DFT results

Rh3InSnSb (space group P-6) | r²SCAN | density: 9.40 g/cm³ | cohesive energy: 4.54 eV/atom | states at Fermi level: 0.34 per eV per atom
rhombohedral CoCu (space group No. 166), (11-20)-oriented surface, 7.4 Å film | GGA-PBE | work function: 3.84 eV
monoclinic Lu10O11(SeO3)4 (space group No. 15) | HSE | theoretical least direct gap: 5.64 eV | density: 7.68 g/cm³ | energy above competing phases: 32 meV/atom
UOs2Be2 (space group I4/mmm) | r²SCAN | density: 13.98 g/cm³ | cohesive energy: 5.84 eV/atom | states at Fermi level: 0.53 per eV per atom
chalcopyrite copper gallium diselenide | r²SCAN | formation energy: -0.57 eV per atom; vs experimental value: formation enthalpy = -316.6 kJ/mol
tetragonal WIr2Cu (space group No. 123) | r²SCAN | bulk modulus: 282 GPa
orthorhombic RbMoF4 (space group No. 36) | HSE | theoretical least direct gap: 4.23 eV
boron phosphide, two-dimensional (2D) nanosheet, two layers, turned 180°, B over B | GFN1-xTB (tight binding) | binding energy of the two layers: 0.512 J/m²
hexagonal Na2CdGe (space group No. 194) | r²SCAN | shear modulus: 23.4 GPa | Young's modulus: 56 GPa
triclinic CdReCO6 (space group No. 2) | r²SCAN (remark: without LO-TO splitting) | highest zone-center phonon: 1655 cm⁻¹
cubic NaZrReH6 (space group No. 216) | an optimally tuned hybrid with spin-orbit coupling | theoretical band gap: 2.39 eV
Zr2Pt3Si (space group R-3m) | r²SCAN | density: 13.19 g/cm³ | energy above competing phases: 195 meV/atom | cohesive energy: 6.52 eV/atom | states at Fermi level: 0.65 per eV per atom
KNiCrF6 (space group Imma) | r²SCAN | formation energy: -2.83 eV per atom
tetragonal Mn3AuZn (space group No. 107) | r²SCAN | largest atomic moment: 3.97 μB | magnetisation: 0.56 T | size of the spin polarisation at Fermi level: 29 % | lead of parallel spins over the best other order: -186 meV per magnetic atom
monoclinic ScICl4 (space group No. 15) | r2SCAN+rVV10 | theoretical band gap: 2.01 eV
trigonal BeZnSeTe (space group No. 156) | r²SCAN | theoretical band gap: 1.91 eV
Rb2TlAuS2 (space group C2/c) | GGA-PBEsol | volume: 32.4 Å³ per atom
rhombohedral Ba3Ta2O8 (space group No. 166) | HSE | theoretical least direct gap: 6.11 eV
trigonal YCu2TlP2 (space group No. 164), face: (0 0 1) | BEEF-vdW, with faces that a learned potential relaxed and DFT didn't | formation energy of a 5 nm particle, from slabs that a learned potential relaxed and DFT didn't: -0.452 eV per atom
delafossite copper aluminum oxide (space group No. 166), -2% biaxial strain in the (0001) plane | rigid-ion Morse (force field) | volume: 9.5 Å³ per atom; vs experimental value: unstrained CuAlO2 (R-3m): volume = 10.04 Å³/atom (diffraction)
Hf2VB6 (space group R-3m) | PET-OMAD-S (machine-learned potential) | formation energy: -0.91 eV per atom
rhombohedral InGaSSe (space group No. 160), two-dimensional (2D) nanosheet, 3 layers | PBE+D3 | cleavage energy: 0.30 J/m²
tetragonal BaPbSe2 (space group No. 123) | GGA-PBEsol | volume: 31.9 Å³ per atom
rhombohedral Sr2LuTaO6 (space group No. 148) | r2SCAN+rVV10 | volume: 13.8 Å³ per atom